According to r2SCAN, Au$_{7}$GaGe$_{2}$ (space group Cmmm) has a field gradient Vzz (Ga) of 5.65 ×10²¹ V/m², a field gradient's asymmetry (Ga) of 0.17, a quadrupole coupling size (Ga) of 23.4 MHz, a highest NQR line (Ga) of 11.7 MHz and a field gradient Vzz (Ge) of 8.80 ×10²¹ V/m².
According to r2SCAN+rVV10 shifted to the HSE06 gap, K$_{2}$Np$_{3}$PbS$_{8}$ (space group R3m) has a refractive index at 589 nm (across c) of 2.57 and a refractive index at 589 nm (along c) of 2.32.
According to r2SCAN+rVV10, the (11-20) surface of wurtzite AlSb (space group P63mc) (ending in AlSb over AlSb) has a surface energy of 0.69 J/m².
At the r2SCAN level, O$_{7}$Ta$_{2}$Th (space group C2/m) (T/K = 300) shows a median speed (heat carriers along the worst direction) of 2.2 km/s and a median lifetime (heat carriers along the worst direction) of 4.2 ps.
According to r2SCAN+U, BiMnO$_{6}$SbSr (space group Pc) has a mean Bader charge (Sr) of 1.63 e, a mean Bader charge (Bi) of 1.94 e, a mean Bader charge (Mn) of 1.56 e, a mean Bader charge (Sb) of 3.00 e and a mean Bader charge (O) of -1.35 e.
At the PBEsol level, AuRbS$_{2}$ (space group P4/mbm) shows a mean electron effective mass of 0.63 electron masses.
At the PBE0 level, N incorporated on the O sublattice in A-type La$_{2}$O$_{3}$ (remark: the host may rearrange around N_O(+2)) shows a metastable transition level above valence band (+2/+1) of 2.47 eV.
According to PET-OMat-S (machine-learned potential), Ge$_{2}$Mn$_{2}$Yb (space group I4/mmm) (-1.6% biaxial strain parallel to (001)) (remark: not the ground state) has an energy relative to the unstrained cell of 5.566 meV/atom and a mean in-plane stress, positive in tension of -3.485 GPa.
According to r2SCAN with HSE06 band edges, a Mo self-interstitial in In$_{2}$MoO$_{6}$ (space group P4$_{2}$/mnm) (remark: further charges may be stable) has a zero phonon line (hole capture at charge +5) of 1.59 eV, a relaxation energy (hole capture at charge +5) of 0.48 eV, a mean phonon energy (hole capture at charge +5) of 76 meV, a lower bound on the Huang Rhys factor (hole capture at charge +5) of 6.3, a classical barrier to nonradiative capture (hole capture at charge +5) of 0.63 eV and an emission peak if radiative (hole capture at charge +5) of 1.11 eV.
At the DD-RSH-CAM level, a Li monovacancy in BGeLiO$_{4}$ (space group I$\bar{4}$) (remark: further charges may be stable) shows a transition level above valence band (+1/0) of 1.93 eV, a transition level below conduction band (+1/0) of 7.33 eV, a transition level above valence band (0/-1) of 2.83 eV and a transition level below conduction band (0/-1) of 6.43 eV.
At the HSE06 level, the complex formed by Zn incorporated on the Ga sublattice and a Ga monovacancy in GaSb-I (remark: the host may rearrange around Zn_Ga–v_Ga(0)) shows a metastable transition level above valence band (0/-1) of 0.25 eV and a metastable transition level below conduction band (0/-1) of 0.51 eV.
According to r2SCAN, CoMnNaRbSe$_{3}$ (space group Pccn) has a density of 4.20 g/cm³, an energy above competing phases of 9 meV/atom and a cohesive energy of 3.47 eV/atom.
At the r2SCAN level, Ga$_{5}$PtU (space group P4/mmm) shows a shear modulus of 64.8 GPa, a Young's modulus of 161 GPa, a Poisson ratio of 0.24, a density of 10.1 g/cm³, a hydrostatic bulk modulus of 105 GPa and a universal anisotropy index of 0.14.
According to r2SCAN, AgF$_{4}$Sr (space group I4$_{1}$/a) has a gap slope with pressure of -5.1 meV/GPa, a calculated gap slope with log volume of 0.20 eV, a calculated least direct gap slope with log volume of -0.35 eV, a log moment slope with log volume of -0.08 and a hydrostatic bulk modulus of 39.8 GPa.
At the r2SCAN level, SrCo2Al9 (space group I41/amd) shows a net magnetic moment of 0.00 μB per atom.
At the r2SCAN+rVV10 level, Cl$_{2}$Cs$_{3}$I (space group P$\bar{3}$m1) shows an electrons per atom (filled shells, Cs 5p) of 6.0, a band centre from the valence band top (filled shells, Cs 5p) of -6.86 eV, an electrons per atom (filled shells, I 5p) of 5.7, a band centre from the valence band top (filled shells, I 5p) of -0.32 eV, an electrons per atom (filled shells, Cl 3p) of 5.8 and a band centre from the valence band top (filled shells, Cl 3p) of -1.30 eV.
At the r2SCAN + SOC level, CrHf$_{2}$V$_{3}$ (space group R$\bar{3}$m) shows a magnetic anisotropy constant of 4.28 MJ/m³, a magnetic anisotropy energy of 0.66 meV per magnetic atom, a magnetic anisotropy field of 45 T, a magnetic hardness parameter of 9.73, a bound on the energy product of 11 kJ/m³ and a spin magnetisation of 0.24 T.
According to r2SCAN+rVV10, CaSc$_{2}$O$_{4}$(001) with a Cu$_{3}$Au(110) overlayer (remark: this method failed a lab check: work of separation) has a work of separation of 1.32 J/m².
According to r2SCAN+rVV10, Ni$_{2}$S$_{4}$Zr (space group Cmmm) has a volume of 17.2 Å³ per atom.
At the r2SCAN+rVV10 level, Cm2Br5 (space group P21/m) shows a nearest neighbours (Cm–Br) of 2.90 Å.
At the HSE06 level, CdMg$_{2}$Sb$_{2}$ (space group P4$_{2}$/nmc) shows a calculated band gap of 1.36 eV.
At the r2SCAN with HSE06 band edges level, Li incorporated on the Sr sublattice in AlGaS$_{4}$Sr (space group P4/nbm) (defect formation energy minimized over growth conditions) (remark: further charges may be stable) shows a formation energy with Fermi level in mid gap of 0.61 eV.
According to r2SCAN+rVV10 with HSE06 band edges, W vacancy in WMoSe4 (space group P-6m2) (remark: further charges may be stable) has a transition level above valence band (+1/0) of 0.05 eV, a transition level below conduction band (+1/0) of 1.37 eV, a transition level above valence band (0/-1) of 0.59 eV, a transition level below conduction band (0/-1) of 0.83 eV, a transition level above valence band (-1/-2) of 1.03 eV and a transition level below conduction band (-1/-2) of 0.39 eV.
According to r2SCAN, Cu$_{2}$Mg$_{3}$ (space group P$\bar{3}$m1) has a formation energy of 0.00 eV per atom.
At the HSE06 level, CdPb$_{2}$Se$_{4}$Zn (space group Pm) shows a calculated smallest direct gap of 2.390 eV and a hole mass (harmonic mean over directions) of 0.597 m_e.
At the r2SCAN level, CsF$_{6}$KPt (space group P$\bar{3}$1c) shows a mean electron effective mass of 21.00 electron masses.
At the r2SCAN+U+rVV10 level, V(C4O4)F·2H2O (space group P21/c) shows a mean spins with what they induce (V) of 2 μB.
At the PBEsol+DMFT level, Al$_{4}$Ti$_{5}$ (space group P6$_{3}$/mcm) shows a largest lasting moment of a d shell in the paramagnet of 0.256 μB, a largest instantaneous moment of a d shell of 1.686 μB and a mass enhancement of the quasiparticles of 1.227.
At the r2SCAN level, a HfAl$_{3}$ contact to O-terminated diamond(001) shows an interface energy of -3.55 J/m².
At the HSE06 with spin-orbit coupling level, BiKMg (space group P4/nmm) shows a calculated band gap of 0.37 eV. In the lab, it shows a band gap of 0.02 eV (single crystal, 5.2 K, scanning tunnelling spectroscopy).
At the r2SCAN level, Ga$_{4}$O$_{7}$Sr (space group C2/c) shows a hole mass (along c) of 0.97 m_e.
At the r2SCAN+rVV10 level, C2/m In2Si2O7(010) on P63/mmc SrCuAs(0001) shows a work of separation of 2.41 J/m², a shortest distance across of 2.27 Å and an interface dipole of 3.37 eV.